Simulation summary

ScMgGaSn (Pmmm) by r2SCAN meta-GGA -> formation energy -0.43 eV/atom
Ti₂Pd₆Pt (C2/m) by r2SCAN meta-GGA -> states at the Fermi level per eV per atom of its element (Ti 3d) 1.40, states at the Fermi level per eV per atom of its element (Pd 4d) 0.33, states at the Fermi level per eV per atom of its element (Pt 5d) 0.33
Ta₄CrW₃N₄ (I4mm), -1.5% biaxial strain in the (001) plane by r2SCAN meta-GGA -> density of states within about 0.4 eV of the Fermi level 0.271 states/eV per atom, mean in-plane stress, positive in tension -10.38 GPa
ordered RhIn₀.₅Al₀.₅ (P4/mmm) by r2SCAN meta-GGA -> shear modulus 83.3 GPa, Young's modulus 218 GPa, Poisson ratio 0.31, density 9.72 g/cm³, hydrostatic bulk modulus 189 GPa, universal anisotropy index 0.58
BaTi₂Te₄ (C2/m), double counting: fixed, bands: r2scan, kelvin: 300 by r2SCAN+DMFT at 300 K with a fixed double counting -> magnetic ions' share of the states at the poorer edge of the gap by DMFT, taken as 0 if there is no gap or a wide band sets it 0.00 %
CsRbH₄N₂ (Pm) by r2SCAN meta-GGA -> static dielectric constant 20.4
YVO4 (I41/amd), Ni substituting for V, 1 in 8 by DFT (PBEsol) (remark: doubtful) -> substitution energy 9.11 eV
PbAl4O8 (C2/m), interstitial Li by r2SCAN meta-GGA -> binding energy of one added Li atom 2.51 eV, voltage for one added Li atom 2.51 V, volume that one added Li atom takes up 7.0 Å³, change of the cell's net moment with one Li atom added 1 μB
Mg₃Ni₂IrIn₃ (P6̄2m) by r2SCAN meta-GGA -> states at the Fermi level 0.42 per eV per atom
RuAsSe (P2₁), Ge_As center (site 1 of 2), 1 in 12 by r2SCAN+D3(BJ)-ATM (remark: doubtful: it includes the strain energy of another functional's geometry) -> substitution energy 0.98 eV
CaZnAsF (P4/nmm), negative charge carriers (e⁻) by HSE06 with spin–orbit coupling -> highest power factor over relaxation time (with a coefficient of at least 100 microvolt per K, 300 K) 10 ×10¹⁰ W/(m K² s)
SrIrCu₂ (R3̄m) by r2SCAN meta-GGA -> unscreened plasma energy of free electrons 4.00 eV, least unscreened plasma energy over polarisations 2.66 eV, lowest plasmon 6.95 eV, sunlight absorbed by an opaque piece 48 %, daylight through a 10 nm film 27 %, width of hyperbolic range 0.00 eV
Na3YBi2Se6 (C2/m) by r2SCAN+rVV10 -> formation energy -1.24 eV/atom
non-crystalline scandium-oxygen (40 at.% Sc and 60 at.% O) by r2SCAN+rVV10 (remark: a learned potential made the glass) -> density 3.79 g/cm³
CsPbBrF₂ (Cmcm) by r2SCAN meta-GGA -> electrons per atom (filled shells, Br 4p) 5.7, band centre from the valence band top (filled shells, Br 4p) -0.39 eV, electrons per atom (filled shells, F 2p) 5.6, band centre from the valence band top (filled shells, F 2p) -3.16 eV
TaPdSi (Pnma) by MS1 (remark: doubtful: it includes the strain energy of another functional's geometry) -> formation energy -0.58 eV/atom
SrMn₂Pt₃ (P6/mmm) by r2SCAN meta-GGA -> bulk modulus 121 GPa
Sr₂SnO₄ (Pbam) by HSE06 hybrid DFT -> calculated band gap 4.14 eV [observed: Sr2SnO4 (Cmce): optical gap 4.6 eV (roughly, at an unstated temperature, by optical absorption)]
Ca₂Fe₂O₅ (Pbam) by r2SCAN+U -> magnetic moment 0.00 μB/atom
TiNbMoCu (F4̄3m), +1% biaxial strain in the (001) plane, other dimensions held by HSE06 hybrid DFT -> lowest optical phonon at the zone centre (negative if imaginary) 168.6 cm⁻¹
Mn3Al3Si2Ge (Fmm2) by TM (remark: doubtful: the cell isn't fully relaxed) -> formation energy -0.44 eV/atom
Sr₂Zn₅Si₃ (P4mm) by r2SCAN meta-GGA -> elastic constant (C11) 132 GPa, elastic constant (C12) 34.6 GPa, elastic constant (C13) 39.1 GPa, elastic constant (C33) 138 GPa, elastic constant (C44) 56.8 GPa, elastic constant (C66) 41.9 GPa
Ti₃PdIn₂ (P4/mmm) by r2SCAN meta-GGA -> Neel temperature 319 K, mean field temperature 448 K, magnon bandwidth 426 meV
CoCO₃ (R3̄c) by revPBE -> bulk modulus 102 GPa [observed: bulk modulus 125 GPa (calcite structure, powder, 300 K, high-pressure energy-dispersive XRD)]